Computed values

1. Ir2CuB2 (space group I4/mmm, #139): r2SCAN meta-GGA volume 10.8 Å³/atom
2. Rh5PtGa4 (space group P4/mmm, #123): r2SCAN meta-GGA volume 13.8 Å³/atom
3. ScZr2N3 (space group P-3m1): optB86b-vdW+U volume 11.8 Å³/atom
4. CaWB3 (space group P21/m, #11): r2SCAN meta-GGA volume 11.4 Å³/atom
5. barium azide (space group P21/m, #11): PET-OMat-S (machine-learned potential) volume 17.0 Å³/atom
6. AgCdSbS4 (space group I-4, #82): DFT (PBEsol) volume 25.6 Å³/atom
7. Co2AuAgSn4 (space group C2/m): MACE-MPA-0 (machine-learned potential) volume 19.9 Å³/atom
8. Na2InAlS4 (space group I-4, #82): r²SCAN+rVV10 volume 23.8 Å³/atom
9. La8Bi5Sb (space group I-4): r²SCAN+rVV10 volume 33.9 Å³/atom
10. ZrPd2Zn2 (space group C2/m, #12): r2SCAN meta-GGA volume 15.7 Å³/atom
11. BaRhCuSb2 (space group P4/nmm, #129): r2SCAN meta-GGA volume 23.6 Å³/atom
12. NiPtPdCu (space group F-43m): r2SCAN meta-GGA volume 13.2 Å³/atom
13. MnCu14Al (space group Amm2, #38): r2SCAN meta-GGA volume 11.8 Å³/atom
14. LaMnCo2 (space group R-3m, #166): SevenNet-0 (machine-learned potential) volume 17.6 Å³/atom
15. α-cadmium(II) sulfate (space group Pmn21, #31): RPBE volume 14.0 Å³/atom [experiment: volume = 12.12 Å³/atom (diffraction)]
16. HfTa3Si2 (space group Fmm2, #42): PET-OMat-S (machine-learned potential) volume 16.7 Å³/atom